Computed values

When CsLiCl2 (P4/nmm, #129) is calculated with r2SCAN+rVV10, the magnetic moment per atom is 0.00 μ_B/atom. We ran DFT (r2SCAN) on half-Heusler GdNiSb and found that its E_f is -0.95 eV atom⁻¹. When Sr3Zn2Sn2N6 (R-3m, #166) is calculated with r2SCAN+rVV10, the theoretical density is 6.57 g/cm^3, the decomposition energy ΔEd (compound minus competing phases) is 42 meV/atom and the cohesive energy Ec is 3.95 eV atom⁻¹. When cubic CaZrF6 (Fm-3m) is calculated with DFT (r2SCAN), the theoretical density is 2.62 g/cm^3, the decomposition energy ΔEd (compound minus competing phases) is 33 meV/atom and the cohesive energy Ec is 5.74 eV atom⁻¹. We ran DFT (PBEsol) on LiAsF6 (R-3, #148) and found that its min. optical phonon freq. at Γ (imag. as negative) is 90.30 cm^-1. We ran a learned potential, quasi-harmonic to first order, on a structure that the potential relaxed and DFT didn't on MgPd6CuB (F-43m, #216) and found that its coefficient of linear thermal expansion parallel to c at 300 K (machine learning force field) is 10.9 10⁻⁶/K. We ran DFT (r2SCAN) on NaGeBr3 (R-3, #148) and found that its highest zone-centre vibrational wavenumber excluding the longitudinal-optical (LO) shift is 212 cm^-1, its frequency of the most intense Raman mode in the 120–400 cm⁻¹ range is 179 cm^-1, its scattering efficiency S of the strongest band at Raman shifts from 120 to 400 cm⁻¹ is 777.2 10⁻⁹ per cm and steradian, its combined scattering efficiency of all Raman peaks from 120 to 400 cm⁻¹ (longitudinal optical phonons omitted) is 1291.2 10⁻⁹ per cm and steradian and its integrated intensity of the strongest Raman peak between 120 and 400 cm⁻¹ relative to the whole spectrum is 25 %. When EuAu2InO4 (P2/m, #10) is calculated with DFT (r2SCAN), the magnetic moment per atom is 0.75 μ_B/atom. We ran r2SCAN+rVV10 on PbBiSe2Br (C2/m, #12) and found that its theoretical density is 6.95 g/cm^3, its decomposition energy ΔEd (compound minus competing phases) is 34 meV/atom and its cohesive energy Ec is 3.14 eV atom⁻¹. When CaMg2Sb2 (P-3m1, #164) is calculated with G₀W₀@r2SCAN, the minimum direct G0W0 band gap (r2SCAN starting point) is 2.51 eV and the lowest direct bandgap relative to the fundamental bandgap (one-shot GW from r2SCAN) is 0.64 eV. When the (001) face of ScAlN2 (I41/amd, #141) (thickness t = 8.3 Å) is calculated with DFT (PBEsol), the surface electron affinity (EA) is 2.61 eV. When RbTlO2 (R-3m, #166) is calculated with DFT (PBEsol), the min. optical phonon freq. at Γ (imag. as negative) is 71.46 cm^-1, the Tr(κL)/3 at 300 K is 4.052 W/m-K, the κph(300 K) perpendicular to the c axis is 4.611 W/m-K, the lattice thermal conductivity κL along c at 300 K is 2.934 W/m-K and the directionally averaged lattice thermal conductivity at 300 K without isotope scattering is 4.072 W/m-K. Experiment gives FePt (P4/mmm) a volume of 13.70 Å³/atom (diffraction). When L10 FePt is calculated with DFT (r2SCAN), the volume per atom is 13.9 A^3/atom. We ran r2SCAN+rVV10 on Li2BeO2 (P-3m1, #164) and found that its theoretical density is 2.64 g/cm^3, its decomposition energy ΔEd (compound minus competing phases) is 379 meV/atom and its cohesive energy Ec is 4.60 eV atom⁻¹. We ran DFT (r2SCAN) on ScPt2Si (Cmcm, #63) and found that its magnetic moment per atom is 0.00 μ_B/atom. When hexagonal WC (P-6m2, #187) ((0001) biaxial strain, ε∥ = +3%, ε⊥ = 0) is calculated with SevenNet-0 (machine-learned potential), the ΔE vs. the undeformed cell is 44.34 meV/atom and the average of the two in-plane principal stresses (tension taken as positive) is 20.61 GPa. When NaYGa2Br6 (P21/c, #14) is calculated with DFT (r2SCAN), the theoretical density is 3.92 g/cm^3, the decomposition energy ΔEd (compound minus competing phases) is 77 meV/atom and the cohesive energy Ec is 3.32 eV atom⁻¹. When Zr4NiSi (P4/mcc) is calculated with DFT (r2SCAN), the charge-current spin polarization Pj (majority spin positive) is 12 %, the minimum plasma energy ħω_p over all directions is 2.29 eV, the free-carrier plasma frequency along the direction where it is highest is 3.27 eV, the ρ × λ is 20.1 10⁻¹⁶ Ω m², the best-axis ρλ product is 14.0 10⁻¹⁶ Ω m² and the ρλ along the worst axis is 25.7 10⁻¹⁶ Ω m². When NaInTe2 (I-42d, #122) is calculated with DFT (r2SCAN), the magnetic moment per atom is 0.00 μ_B/atom. We ran MEAM (force field) on PtCu3 (Pm-3m, #221) ((111) biaxial strain, ε∥ = +1.5%, ε⊥ = 0) and found that its min. optical phonon freq. at Γ (imag. as negative) is 98.07 cm^-1. We ran DFT (r2SCAN) on SrPdAg4 (Cmmm, #65) and found that its magnetic moment per atom is 0.00 μ_B/atom. When RbAg2F6 (Aea2, #41) is calculated with DFT (r2SCAN), the calculated lowest direct bandgap is 0.71 eV. We ran r2SCAN+U on LuFe2HfO6 (P21, #4) and found that its E_f is -2.83 eV atom⁻¹. Experiment gives LiTaO3 (R3c) a static permittivity of 41. We ran DFT (PBEsol) on ferroelectric LiTaO3 (R3c) and found that its static dielectric constant ε0 is 40.4.